Computed values

According to r2SCAN+rVV10, tetragonal Bi$_{2}$Sc$_{2}$K$_{2}$Se (space group #139) has a L* (CIELAB colour) of 69, a CIELAB a* of -4, a CIE 1976 b* coordinate of -1 and a metric chroma C*$_{ab}$ of 4.

According to r2SCAN, orthorhombic PdTeSe (space group #31) has a Se 4p PDOS per atom integrated over occupied states of 4.4 and a mean energy of the filled selenium 4p states measured from the Fermi level of -4.02 eV.

At the r2SCAN level, alpha-GaAgO$_{2}$ (remark: without LO-TO splitting) shows a highest Γ-point phonon frequency of 670 cm^-1. In experiments on it, the highest zone-centre phonon is 674 cm⁻¹ (3-layer polytype, powder, Raman).

According to r2SCAN with HSE06 band edges, a Li vacancy in monoclinic CuLiCO$_{3}$ (space group #14) (remark: further charges may be stable) has a (0/−) acceptor level above the valence band of 0.81 eV and a (0/−) acceptor level below the conduction band of 2.76 eV.

At the r2SCAN+rVV10 level, trigonal SnInScI$_{6}$ (space group #149) shows an electron effective mass for density of states calculations of 8.8 m₀, an effective DOS N$_{c}$ (T = 300 K) of 6.6e+20 cm⁻³, an energy difference between the first and second conduction bands of 0.00 eV, a m$_{h}$ of 1.3 m₀, a DOS effective mass m*$_{DOS}$ (holes) of 1.8 m₀ and an effective valence band density of states (300 K) of 6.3e+19 cm⁻³.

At the r2SCAN level, the (101) face of tetragonal AlRh$_{4}$Mg$_{3}$ (space group #141) shows a work function φ of 3.98 eV.

At the r2SCAN level, tetragonal Pt$_{3}$RuSc$_{2}$Si$_{4}$ (space group #115) (remark: metallic, and in good metals electrons carry most of the heat) shows a ratio of bulk modulus to shear modulus of 2.97, a v$_{l}$ of 5.36 km/s, a sound velocity v$_{T}$ (shear mode) of 2.58 km/s, an average speed of sound of 2.90 km/s, a θ$_{D}$ of 343 K and a κ$_{min}$ of 0.92 W m⁻¹ K⁻¹.

At the r2SCAN+rVV10 with HSE06 band edges level, P42/mnm TiO2(100) on Cmce FeSi2(201) shows a valence-band offset (TiO$_{2}$ minus FeSi$_{2}$) of -2.65 eV and a conduction-band offset (TiO$_{2}$ minus FeSi$_{2}$) of -0.900 eV.

At the r2SCAN level, tetragonal Al$_{6}$AuCuLa$_{2}$ (space group #99) shows a first-neighbor distance r(Cu–Al) of 2.43 angstrom, a first-neighbor distance r(Au–Al) of 2.52 angstrom and a first-neighbor distance r(La–Al) of 3.21 angstrom.

According to r2SCAN, orthorhombic MnSrN$_{3}$ (space group #63) has an unscreened Drude plasma energy of 2.17 eV, a minimum principal-axis bare plasma energy ħω_p,min of 0.75 eV, a lowest-energy plasmon of 10.34 eV, a solar absorptivity of the opaque material of 55 %, a luminous transmittance of a 10 nm thick film of 35 % and a hyperbolic window width of 0.00 eV.

According to r2SCAN+U, FeTe6O13 (space group P-1) has a ratio of bulk modulus to shear modulus of 1.79, a v$_{l}$ of 3.70 km/s, a sound velocity v$_{T}$ (shear mode) of 2.10 km/s, an average speed of sound of 2.33 km/s, a θ$_{D}$ of 284 K and a κ$_{min}$ of 0.74 W m⁻¹ K⁻¹.

According to r2SCAN, CsCdZnF6 (space group Imma) has a zz component of the Zn electric-field-gradient tensor in its principal axis system of -1.13 ×10²¹ V/m², a quadrupole asymmetry parameter for zinc of 0.20, a Zn quadrupolar coupling magnitude of 3.34 MHz and a highest nuclear quadrupole resonance frequency of zinc of 0.993 MHz.

At the r2SCAN+U level, tetragonal NiGd$_{2}$O$_{4}$ (space group #139) shows a largest atom-resolved magnetic moment of 6.83 μ_B, a net magnetization of 0.00 T and a FM stabilisation energy against the most favourable competing order of -58 meV per magnetic atom.

At the evGW@r2SCAN level, patronite VS$_{4}$ shows a calculated VBM–CBM gap of 1.88 eV. Measurements on VS4 (C2/c) find a band gap of 1.0 eV (approximate).

At the r2SCAN level, Ag2ZnIn (space group P4mm) shows an imaginary dielectric function ε$_{2}$ (interband only) at 3 eV of 11 and an imaginary dielectric function ε$_{2}$ (interband only) at 5 eV of 2.3.

At the PET-MAD-S 1.6 (machine-learned potential) level, orthorhombic PtPdNa$_{4}$H$_{4}$ (space group #65) shows a min. optical phonon freq. at Γ (imag. as negative) of 34.49 cm^-1.

According to r2SCAN+rVV10, monoclinic C$_{8}$H$_{10}$BrN$_{3}$O$_{2}$ (space group #9) has a single-crystal elastic constant C46 of 0.4 GPa.

According to r2SCAN, lindgrenite (Cu$_{3}$Mo$_{2}$O$_{10}$H$_{2}$) has a shear modulus G of 31.3 GPa, an elastic modulus of 78.6 GPa, a Poisson's coefficient ν of 0.26, a density of 4.33 g cm⁻³, a bulk modulus B of 50.5 GPa and an elastic anisotropy (universal index) of 0.43. When it is measured, the density is 4.26 g/cm³ (lindgrenite).

At the r2SCAN level, orthorhombic SnMn$_{2}$Ti$_{2}$ (space group #65) shows a calculated VBM–CBM gap of 0.00 eV.

At the r2SCAN+rVV10 level, triclinic C$_{8}$H$_{11}$Cl$_{2}$NPtSe (space group #2) shows an average volume per atom of 11.1 Å³ per atom. When it is measured, the volume is 11.64 Å³/atom (293 K, diffraction).

At the PBE0 level, a N substitutional on O adjacent to an O vacancy in monoclinic HfO$_{2}$ (space group #14) (remark: the host may rearrange around N_O–v_O(+5); the host may rearrange around N_O(+3)) shows an association energy for (N$_\text{O}$-V$_\text{O}$)$^{•••••}$ formed from N$_\text{O}^{•••}$ + V$_\text{O}^{••}$ (positive = bound) of -0.60 eV.

At the r2SCAN level, triclinic BaAgSe$_{2}$O$_{8}$ (space group #2) shows an energy above the convex hull of 46 meV atom⁻¹, a cohesive energy of 3.86 eV per atom and a density of 4.99 g cm⁻³.

According to HSE06, high-temperature cubic KClO$_{4}$ has a calculated direct band gap of 7.14 eV and a bandgap calculated with spin–orbit coupling (SOC) of 7.14 eV. Experimentally, KClO4 (Pnma) has a band gap of 6.0 eV (approximate value).

At the HSE06 with spin–orbit coupling level, orthorhombic IrSnCuS$_{4}$ (space group #74) shows a S$_{a}$ (undoped, 900 K) of -688 μV/K, a S$_{b}$ (undoped, 900 K) of -82 μV/K and an intrinsic Seebeck coefficient along the c axis at 900 K of -734 μV/K.